Calculated properties

Ba2MgAg2 (space group P4/mbm, #127); DFT (r2SCAN); volume 34 Å³ per atom
hexagonal La2O3 (space group P-3m1, #164); DFT (r2SCAN); volume 16 Å³ per atom [lab value: La2O3 (Ia-3): volume 18.62 Å³/atom (diffraction)]
NbRu5C4 (space group P4/mmm, #123); DFT-PBEsol; volume 11 Å³ per atom
InGa4N5 (space group P3m1, #156); DFT (r2SCAN); volume 12 Å³ per atom
GeAs2O7 (space group P21/c, #14); r²SCAN+rVV10; volume 13 Å³ per atom
SrZrO2S (space group P4mm); DFT (LDA); volume 17 Å³ per atom
HfZrGa2 (space group C2, #5); DFT (r2SCAN); volume 19 Å³ per atom
Mg2Ag3In (space group C2/c, #15); DFT (r2SCAN); volume 19 Å³ per atom
Zr2N2O (space group C2/m, #12); SevenNet-l3i5 (machine-learned potential); volume 15 Å³ per atom
ScMo5 (space group C2/m, #12), (001) in-plane biaxial strain of +1.5%; WC; volume 16 Å³ per atom
Ga2GeTe (space group I-42d, #122); r²SCAN+rVV10; volume 26 Å³ per atom
SiF4 (space group I-43m); r²SCAN+D3(BJ) (remark: doubtful); volume 15 Å³ per atom [lab value: volume 15.83 Å³/atom (diffraction)]
Mo2WPd3AlGe2 (space group Pm, #6); SevenNet-0 (machine-learned potential); volume 16 Å³ per atom
Co (space group Fm-3m, #225), spin-restricted; DFT (r2SCAN); volume 10 Å³ per atom [lab value: Co (Fm-3m): volume 11.13 Å³/atom (diffraction)]
CuHg2AlS4 (space group I-4, #82); DFT-PBEsol; volume 21 Å³ per atom
CsTlCu2Br4 (space group I222, #23); hybrid DFT (HSE06) (remark: doubtful: it relaxed to a cell whose proportions differ from the given one's by over 8%); volume 38 Å³ per atom
NaBr2Cl (space group Pnma, #62); r²SCAN+rVV10; volume 28 Å³ per atom
YAu4Bi (space group P6/mmm, #191); DFT (r2SCAN); volume 21 Å³ per atom
W2AlC (space group P63/mmc, #194); PET-MAD-S 1.6 (machine-learned potential); volume 13 Å³ per atom
La4GaSnO (space group Cmcm, #63); DFT (r2SCAN); volume 29 Å³ per atom
RuNi2Pt2Pd (space group I4mm); PET-OMat-S (machine-learned potential); volume 14 Å³ per atom
fluorite-type PtSn2, (110) in-plane biaxial strain of -2.4%; OFR2; volume 22 Å³ per atom [lab value: unstrained PtSn2 (Fm-3m): volume 22.19 Å³/atom (diffraction)]
CdHgZn2Te4 (space group Pmm2, #25), Pm-type order, 62% pairs of dissimilar atoms; MACE-MPA-0+D3(BJ) (machine-learned potential); volume 32 Å³ per atom
YNb2O5N (space group P1); DFT (r2SCAN); volume 12 Å³ per atom
CaFe2I8 (space group C2/m, #12); r²SCAN+U+rVV10; volume 41 Å³ per atom
Hg3Zn5S5Se3 (space group P3m1), -2.4% biaxial strain in the (0001) plane; PET-OMAD-S (machine-learned potential); volume 22 Å³ per atom
Rh3CuB2 (space group C2/m, #12); DFT (r2SCAN); volume 11 Å³ per atom
cubic SrCl2; DFT-PBEsol; volume 28 Å³ per atom [lab value: volume 28.30 Å³/atom (diffraction)]
C13H16O3 (space group P21, #4); r²SCAN+rVV10; volume 8 Å³ per atom
NbSb4 (space group C2/c); hybrid DFT (HSE06); volume 28 Å³ per atom
CaGd7Ni8O16 (space group P-1, #2); hybrid DFT (HSE06); volume 16 Å³ per atom
Cd4ZnS5 (space group R3m, #160); PET-MAD-S 1.6 (machine-learned potential); volume 24 Å³ per atom